First-principles data

defect chalcopyrite HgIn2Se4 by a Pourbaix diagram (r2SCAN+rVV10, with tabulated energies of ions and oxides) → max. dissolved or volatilized atom fraction (O and H not counted, pH 1, E = −0.7 to 0.7 V) 86 %, volume of oxygen-bearing solid products relative to the original volume at the maximum Pourbaix decomposition energy (pH 1, −0.7 to 0.7 V) 0.0, worst-case Pourbaix instability (pH = 1, E = −0.7 to 0.7 V) 0.58 eV/atom